Computed values

inverse Heusler Mn2NiSn / LDA (VWN) (remark: not the ground state) / magnetic moment 1.6 μB/atom [measured: Mn2NiSn (alloy, Fm-3m): saturation moment per atom = 0.7 μB (3 K, SQUID M(H) extrapolated from 7 T to zero field)]
NpAsSe (space group P4/nmm) / DFT (r2SCAN) / magnetic moment 1.2 μB/atom
Mn-Cu compound MnCu5 (space group Cmmm) / hybrid DFT (HSE06) / magnetic moment 0.8 μB/atom
bismuth copper selenide (BiCuSe2) (space group P3m1) / r2SCAN+rVV10 / magnetic moment 0.0 μB/atom
TlICl4 (space group I4/mcm) / DFT (r2SCAN) / magnetic moment 0.0 μB/atom
RbAmSe4 (space group P4/nbm) / r2SCAN+rVV10 / magnetic moment 1.0 μB/atom
KNaSmNbO5(100) surface (space group P4/nmm), 5.6 Å thin film / DFT (r2SCAN) / magnetic moment 0.6 μB/atom
SrN2 (strontium diazenide) (space group I4/mmm) / DFT (r2SCAN) / magnetic moment 0.0 μB/atom
SrTeF6 (space group R-3) / DFT (r2SCAN) / magnetic moment 0.0 μB/atom
cesium manganese fluoride (Cs3MnF6) (space group I4/mmm) / r2SCAN+U / magnetic moment 0.4 μB/atom
K2CuSiO4 (space group Pca21) / DFT (r2SCAN) (remark: the magnetic order is undecided) / magnetic moment 0.1 μB/atom
BiTi3O6 (space group P-1) / DFT (r2SCAN) / magnetic moment 0.0 μB/atom
Li4Mg24Zn8Hf3O40 (space group P1) / DFT (r2SCAN) / magnetic moment 0.0 μB/atom
BaSc2Si3O10 (space group P21/m) / DFT (r2SCAN) / magnetic moment 0.0 μB/atom
Eu5Ta4O15 (space group P-3m1) / DFT (r2SCAN) / magnetic moment 0.3 μB/atom
zinc chromium oxide (Zn2Cr3O8) (space group C2/m), (100) face, 14.2 Å thin film / rMS-RPBEl / magnetic moment 0.5 μB/atom
lanthanum cobalt silicide (La3Co4Si4) (space group Immm) / DFT (r2SCAN) / magnetic moment 0.0 μB/atom
Na2Pb3PuS6 (space group C2/m) / r2SCAN+rVV10 / magnetic moment 0.0 μB/atom
PtNi (space group R-3m) / DFT (PBEsol) / magnetic moment 0.5 μB/atom [measured: PtNi (disordered, Fm-3m): saturation moment per atom = 0.25 μB (disordered, vibrating sample magnetometer)]
Ca-La-Zn compound CaLa3Zn4 (space group P4/mmm) / DFT (r2SCAN) / magnetic moment 0.0 μB/atom
sodium bismuth sulfide (Na2BiS2) (space group P-1) / r2SCAN+rVV10 / magnetic moment 0.0 μB/atom
barium strontium iron oxide (BaSrFe4O8) (space group P-31m) / r2SCANh / magnetic moment 0.0 μB/atom
RaCr2VO6 (space group Cmc21) / r2SCAN+U / magnetic moment 0.0 μB/atom
Sr2Al2SiO7 (space group P21) / DFT (r2SCAN) / magnetic moment 0.0 μB/atom